{"formula": "Ca2 Mn1 O5 Ti1", "sg": "Ima2", "xc": "harmonic phonons (r2SCAN+U, with PBEsol+U's Born charges)", "ratio of upper to lower edge of the lowest phonon band gap (r2SCAN+U, 1 if no gap)": 1, "zero-point energy (r2SCAN+U) [meV per atom]": 60.4, "lattice vibrational entropy at 298 K from r²SCAN+U harmonic phonons [J/(mol K)]": 184.5, "phonon heat capacity at 298 K in the harmonic approximation (r2SCAN+U) [J/(mol K)]": 179.1}
{"formula": "Ba3Fe2O6", "sg": "I4/mmm", "xc": "harmonic phonons (r2SCAN+U, with PBEsol+U's Born charges)", "ratio of upper to lower edge of the lowest phonon band gap (r2SCAN+U, 1 if no gap)": 1.11, "zero-point energy (r2SCAN+U) [meV per atom]": 49.0, "lattice vibrational entropy at 298 K from r²SCAN+U harmonic phonons [J/(mol K)]": 278, "phonon heat capacity at 298 K in the harmonic approximation (r2SCAN+U) [J/(mol K)]": 234}
{"formula": "HfV2O6", "sg": "Pbcn", "case": "element: O", "xc": "harmonic phonons (r2SCAN+U, with PBEsol+U's Born charges)", "ratio of upper to lower edge of the lowest phonon band gap (r2SCAN+U, 1 if no gap)": 1, "zero-point energy (r2SCAN+U) [meV per atom]": 72.8, "lattice vibrational entropy at 298 K from r²SCAN+U harmonic phonons [J/(mol K)]": 150.3, "phonon heat capacity at 298 K in the harmonic approximation (r2SCAN+U) [J/(mol K)]": 164.7, "average phonon frequency of O (r2SCAN+U) [cm⁻¹]": 454, "O mean force constant ⟨F⟩ from r2SCAN+U [N/m]": 224}
{"formula": "MgBeTe2", "sg": "I-42d", "xc": "r2SCAN+U, harmonic", "ratio of upper to lower edge of the lowest phonon band gap (r2SCAN+U, 1 if no gap)": 1.62, "zero-point energy (r2SCAN+U) [meV per atom]": 39.2, "lattice vibrational entropy at 298 K from r²SCAN+U harmonic phonons [J/(mol K)]": 129.2}
{"formula": "Bi1 Cr7 Nd8 O24", "sg": "P1̄", "xc": "harmonic phonons (r2SCAN+U, with PBEsol+U's Born charges)", "ratio of upper to lower edge of the lowest phonon band gap (r2SCAN+U, 1 if no gap)": 1.02, "zero-point energy (r2SCAN+U) [meV per atom]": 61.5, "lattice vibrational entropy at 298 K from r²SCAN+U harmonic phonons [J/(mol K)]": 816, "phonon heat capacity at 298 K in the harmonic approximation (r2SCAN+U) [J/(mol K)]": 788}
{"formula": "Fe1 In1 O8 V2", "sg": "C2/m", "xc": "harmonic phonons (r2SCAN+U, with PBEsol+U's Born charges)", "ratio of upper to lower edge of the lowest phonon band gap (r2SCAN+U, 1 if no gap)": 1.27, "zero-point energy (r2SCAN+U) [meV per atom]": 74.0, "lattice vibrational entropy at 298 K from r²SCAN+U harmonic phonons [J/(mol K)]": 220, "phonon heat capacity at 298 K in the harmonic approximation (r2SCAN+U) [J/(mol K)]": 218}
{"formula": "Cs2 Mo4 O13", "sg": "P6₃", "xc": "r2SCAN+U, harmonic", "ratio of upper to lower edge of the lowest phonon band gap (r2SCAN+U, 1 if no gap)": 1.09, "zero-point energy (r2SCAN+U) [meV per atom]": 67.9, "lattice vibrational entropy at 298 K from r²SCAN+U harmonic phonons [J/(mol K)]": 464, "volumetric specific heat at 298 K from r2SCAN+U harmonic phonons [MJ/(m³·K)]": 1.59}
{"formula": "Lu2 Mn1 Ni1 O6", "sg": "P2₁/c", "xc": "harmonic phonons (r2SCAN+U, with PBEsol+U's Born charges)", "ratio of upper to lower edge of the lowest phonon band gap (r2SCAN+U, 1 if no gap)": 1, "zero-point energy (r2SCAN+U) [meV per atom]": 65.7, "lattice vibrational entropy at 298 K from r²SCAN+U harmonic phonons [J/(mol K)]": 192, "phonon heat capacity at 298 K in the harmonic approximation (r2SCAN+U) [J/(mol K)]": 192}
{"formula": "Cu2 La1 O4", "sg": "C2/c", "xc": "r2SCAN+U, harmonic", "ratio of upper to lower edge of the lowest phonon band gap (r2SCAN+U, 1 if no gap)": 1, "zero-point energy (r2SCAN+U) [meV per atom]": 60.8, "lattice vibrational entropy at 298 K from r²SCAN+U harmonic phonons [J/(mol K)]": 144.2}
{"formula": "Mg3Fe2O7", "sg": "Cmc21", "case": "element: Mg", "xc": "harmonic phonons (r2SCAN+U, with PBEsol+U's Born charges)", "ratio of upper to lower edge of the lowest phonon band gap (r2SCAN+U, 1 if no gap)": 1, "zero-point energy (r2SCAN+U) [meV per atom]": 69.5, "lattice vibrational entropy at 298 K from r²SCAN+U harmonic phonons [J/(mol K)]": 196, "phonon heat capacity at 298 K in the harmonic approximation (r2SCAN+U) [J/(mol K)]": 226, "centroid of the Mg partial vibrational DOS (r2SCAN+U) [cm⁻¹]": 301, "Mg mean force constant ⟨F⟩ from r2SCAN+U [N/m]": 149}
{"formula": "B3 Fe9 H8 N1 O40 Si12", "sg": "P1", "xc": "harmonic phonons (r2SCAN+U+rVV10, with PBEsol+U's Born charges)", "ratio of upper to lower edge of the lowest phonon band gap (r2SCAN+U, 1 if no gap)": 1.06, "zero-point energy (r2SCAN+U) [meV per atom]": 116.8, "lattice vibrational entropy at 298 K from r²SCAN+U harmonic phonons [J/(mol K)]": 1058, "phonon heat capacity at 298 K in the harmonic approximation (r2SCAN+U) [J/(mol K)]": 1117}
{"formula": "Cu2 Mg1 O4", "sg": "I4₁/a", "case": "element: Mg", "xc": "r2SCAN+U, harmonic", "ratio of upper to lower edge of the lowest phonon band gap (r2SCAN+U, 1 if no gap)": 1.08, "zero-point energy (r2SCAN+U) [meV per atom]": 71.2, "lattice vibrational entropy at 298 K from r²SCAN+U harmonic phonons [J/(mol K)]": 119.7, "centroid of the Mg partial vibrational DOS (r2SCAN+U) [cm⁻¹]": 228, "Mg mean force constant ⟨F⟩ from r2SCAN+U [N/m]": 82, "square root of the one-axis MSD of magnesium atoms at 0 K calculated with r²SCAN+U [Å]": 0.0585}
{"formula": "PbNiO3", "sg": "R3c", "xc": "harmonic phonons (r2SCAN+U, with PBEsol+U's Born charges)", "ratio of upper to lower edge of the lowest phonon band gap (r2SCAN+U, 1 if no gap)": 1.13, "zero-point energy (r2SCAN+U) [meV per atom]": 59.2, "lattice vibrational entropy at 298 K from r²SCAN+U harmonic phonons [J/(mol K)]": 104.5, "phonon heat capacity at 298 K in the harmonic approximation (r2SCAN+U) [J/(mol K)]": 100.5}
{"formula": "Al2 O5 V1", "sg": "Cmcm", "xc": "harmonic phonons (r2SCAN+U, with PBEsol+U's Born charges)", "ratio of upper to lower edge of the lowest phonon band gap (r2SCAN+U, 1 if no gap)": 1, "zero-point energy (r2SCAN+U) [meV per atom]": 84.3, "lattice vibrational entropy at 298 K from r²SCAN+U harmonic phonons [J/(mol K)]": 109.6, "phonon heat capacity at 298 K in the harmonic approximation (r2SCAN+U) [J/(mol K)]": 135.2}
{"formula": "Ba3FeSbO7", "sg": "Cmcm", "xc": "harmonic phonons (r2SCAN+U, with PBEsol+U's Born charges)", "ratio of upper to lower edge of the lowest phonon band gap (r2SCAN+U, 1 if no gap)": 1.04, "zero-point energy (r2SCAN+U) [meV per atom]": 52.8, "lattice vibrational entropy at 298 K from r²SCAN+U harmonic phonons [J/(mol K)]": 290, "phonon heat capacity at 298 K in the harmonic approximation (r2SCAN+U) [J/(mol K)]": 250}
{"formula": "Ba7 Ca1 Nb4 O24 V4", "sg": "Cm", "case": "element: Ca", "xc": "harmonic phonons (r2SCAN+U, with PBEsol+U's Born charges)", "ratio of upper to lower edge of the lowest phonon band gap (r2SCAN+U, 1 if no gap)": 1.09, "zero-point energy (r2SCAN+U) [meV per atom]": 58.7, "lattice vibrational entropy at 298 K from r²SCAN+U harmonic phonons [J/(mol K)]": 876, "phonon heat capacity at 298 K in the harmonic approximation (r2SCAN+U) [J/(mol K)]": 804, "centroid of the Ca partial vibrational DOS (r2SCAN+U) [cm⁻¹]": 86, "Ca mean force constant ⟨F⟩ from r2SCAN+U [N/m]": 36}
{"formula": "Ac2CuO4", "sg": "I4/mmm", "xc": "r2SCAN+U, harmonic", "ratio of upper to lower edge of the lowest phonon band gap (r2SCAN+U, 1 if no gap)": 1, "zero-point energy (r2SCAN+U) [meV per atom]": 46.0, "lattice vibrational entropy at 298 K from r²SCAN+U harmonic phonons [J/(mol K)]": 185.5}
{"formula": "Mn2 O5 V1", "sg": "C2/m", "xc": "harmonic phonons (r2SCAN+U, with PBEsol+U's Born charges)", "ratio of upper to lower edge of the lowest phonon band gap (r2SCAN+U, 1 if no gap)": 1.24, "zero-point energy (r2SCAN+U) [meV per atom]": 68.9, "lattice vibrational entropy at 298 K from r²SCAN+U harmonic phonons [J/(mol K)]": 159.2, "phonon heat capacity at 298 K in the harmonic approximation (r2SCAN+U) [J/(mol K)]": 150.4}
{"formula": "Nd3 Ni2 O9 Ta1", "sg": "P2₁/c", "xc": "harmonic phonons (r2SCAN+U, with PBEsol+U's Born charges)", "ratio of upper to lower edge of the lowest phonon band gap (r2SCAN+U, 1 if no gap)": 1.09, "zero-point energy (r2SCAN+U) [meV per atom]": 59.5, "lattice vibrational entropy at 298 K from r²SCAN+U harmonic phonons [J/(mol K)]": 322, "phonon heat capacity at 298 K in the harmonic approximation (r2SCAN+U) [J/(mol K)]": 300}
{"formula": "F3 Li7 O6 V2", "sg": "C2/m", "xc": "harmonic phonons (r2SCAN+U, with PBEsol+U's Born charges)", "ratio of upper to lower edge of the lowest phonon band gap (r2SCAN+U, 1 if no gap)": 1, "zero-point energy (r2SCAN+U) [meV per atom]": 69.2, "lattice vibrational entropy at 298 K from r²SCAN+U harmonic phonons [J/(mol K)]": 284, "phonon heat capacity at 298 K in the harmonic approximation (r2SCAN+U) [J/(mol K)]": 342, "volumetric specific heat at 298 K from r2SCAN+U harmonic phonons [MJ/(m³·K)]": 3.76}
{"formula": "As2 K1 Li1 Mn1 O6", "sg": "P2₁", "xc": "harmonic phonons (r2SCAN+U, with PBEsol+U's Born charges)", "ratio of upper to lower edge of the lowest phonon band gap (r2SCAN+U, 1 if no gap)": 1.03, "zero-point energy (r2SCAN+U) [meV per atom]": 64.8, "lattice vibrational entropy at 298 K from r²SCAN+U harmonic phonons [J/(mol K)]": 256, "phonon heat capacity at 298 K in the harmonic approximation (r2SCAN+U) [J/(mol K)]": 210}
{"formula": "Cr1 Ga1 O3", "sg": "R3̄", "case": "element: Ga", "xc": "harmonic phonons (r2SCAN+U, with PBEsol+U's Born charges)", "ratio of upper to lower edge of the lowest phonon band gap (r2SCAN+U, 1 if no gap)": 1.03, "zero-point energy (r2SCAN+U) [meV per atom]": 75.7, "lattice vibrational entropy at 298 K from r²SCAN+U harmonic phonons [J/(mol K)]": 74.5, "phonon heat capacity at 298 K in the harmonic approximation (r2SCAN+U) [J/(mol K)]": 90.0, "centroid of the Ga partial vibrational DOS (r2SCAN+U) [cm⁻¹]": 235, "Ga mean force constant ⟨F⟩ from r2SCAN+U [N/m]": 275}
{"formula": "zircon-type LuVO4", "sg": "I41/amd", "case": "element: V", "xc": "r2SCAN+U, harmonic", "ratio of upper to lower edge of the lowest phonon band gap (r2SCAN+U, 1 if no gap)": 1.52, "zero-point energy (r2SCAN+U) [meV per atom]": 71.7, "lattice vibrational entropy at 298 K from r²SCAN+U harmonic phonons [J/(mol K)]": 121.8, "centroid of the V partial vibrational DOS (r2SCAN+U) [cm⁻¹]": 434, "V mean force constant ⟨F⟩ from r2SCAN+U [N/m]": 818, "square root of the one-axis MSD of vanadium atoms at 0 K calculated with r²SCAN+U [Å]": 0.0359}
{"formula": "TiO₂-OI", "xc": "r2SCAN+U, harmonic", "ratio of upper to lower edge of the lowest phonon band gap (r2SCAN+U, 1 if no gap)": 1, "zero-point energy (r2SCAN+U) [meV per atom]": 76.6, "lattice vibrational entropy at 298 K from r²SCAN+U harmonic phonons [J/(mol K)]": 42.9, "volumetric specific heat at 298 K from r2SCAN+U harmonic phonons [MJ/(m³·K)]": 3.20, "lab value": "standard entropy = 52.59 J/(mol K) (brookite, 298 K, quoted experimental value)"}
{"formula": "F6 Ge2 Ni1", "sg": "Pa3̄", "xc": "harmonic phonons (r2SCAN+U, with PBEsol+U's Born charges)", "ratio of upper to lower edge of the lowest phonon band gap (r2SCAN+U, 1 if no gap)": 1.05, "zero-point energy (r2SCAN+U) [meV per atom]": 47.3, "lattice vibrational entropy at 298 K from r²SCAN+U harmonic phonons [J/(mol K)]": 250.2, "phonon heat capacity at 298 K in the harmonic approximation (r2SCAN+U) [J/(mol K)]": 192.6}
{"formula": "As2 Cu5 O10", "sg": "P1̄", "xc": "harmonic phonons (r2SCAN+U, with PBEsol+U's Born charges)", "ratio of upper to lower edge of the lowest phonon band gap (r2SCAN+U, 1 if no gap)": 1.03, "zero-point energy (r2SCAN+U) [meV per atom]": 69.0, "lattice vibrational entropy at 298 K from r²SCAN+U harmonic phonons [J/(mol K)]": 352, "phonon heat capacity at 298 K in the harmonic approximation (r2SCAN+U) [J/(mol K)]": 318}
{"formula": "Cr1 F6 Zn1", "sg": "R3̄", "xc": "harmonic phonons (r2SCAN+U, with PBEsol+U's Born charges)", "ratio of upper to lower edge of the lowest phonon band gap (r2SCAN+U, 1 if no gap)": 1.03, "zero-point energy (r2SCAN+U) [meV per atom]": 55.7, "lattice vibrational entropy at 298 K from r²SCAN+U harmonic phonons [J/(mol K)]": 183.2, "phonon heat capacity at 298 K in the harmonic approximation (r2SCAN+U) [J/(mol K)]": 164.0}
{"formula": "Li3CrF6", "sg": "P21/c", "xc": "harmonic phonons (r2SCAN+U, with PBEsol+U's Born charges)", "ratio of upper to lower edge of the lowest phonon band gap (r2SCAN+U, 1 if no gap)": 1, "zero-point energy (r2SCAN+U) [meV per atom]": 58.9, "lattice vibrational entropy at 298 K from r²SCAN+U harmonic phonons [J/(mol K)]": 199, "phonon heat capacity at 298 K in the harmonic approximation (r2SCAN+U) [J/(mol K)]": 202}
{"formula": "orthorhombic CuGeO₃", "sg": "Pmma", "xc": "harmonic phonons (r2SCAN+U+rVV10, with PBEsol+U's Born charges)", "ratio of upper to lower edge of the lowest phonon band gap (r2SCAN+U, 1 if no gap)": 1.12, "zero-point energy (r2SCAN+U) [meV per atom]": 73.2, "lattice vibrational entropy at 298 K from r²SCAN+U harmonic phonons [J/(mol K)]": 97.0, "phonon heat capacity at 298 K in the harmonic approximation (r2SCAN+U) [J/(mol K)]": 90.5}
{"formula": "Ni1 O6 Si2 Zn1", "sg": "C2/c", "xc": "harmonic phonons (r2SCAN+U, with PBEsol+U's Born charges)", "ratio of upper to lower edge of the lowest phonon band gap (r2SCAN+U, 1 if no gap)": 1.04, "zero-point energy (r2SCAN+U) [meV per atom]": 87.5, "lattice vibrational entropy at 298 K from r²SCAN+U harmonic phonons [J/(mol K)]": 158, "phonon heat capacity at 298 K in the harmonic approximation (r2SCAN+U) [J/(mol K)]": 166}
{"formula": "Ca1 O4 V2", "sg": "C222₁", "xc": "harmonic phonons (r2SCAN+U, with PBEsol+U's Born charges)", "ratio of upper to lower edge of the lowest phonon band gap (r2SCAN+U, 1 if no gap)": 1, "zero-point energy (r2SCAN+U) [meV per atom]": 68.3, "lattice vibrational entropy at 298 K from r²SCAN+U harmonic phonons [J/(mol K)]": 113.4, "phonon heat capacity at 298 K in the harmonic approximation (r2SCAN+U) [J/(mol K)]": 133.0}
{"formula": "Cu3Ga2VO6", "sg": "P63/mcm", "xc": "harmonic phonons (r2SCAN+U, with PBEsol+U's Born charges)", "ratio of upper to lower edge of the lowest phonon band gap (r2SCAN+U, 1 if no gap)": 1.03, "zero-point energy (r2SCAN+U) [meV per atom]": 64.4, "lattice vibrational entropy at 298 K from r²SCAN+U harmonic phonons [J/(mol K)]": 251, "phonon heat capacity at 298 K in the harmonic approximation (r2SCAN+U) [J/(mol K)]": 230}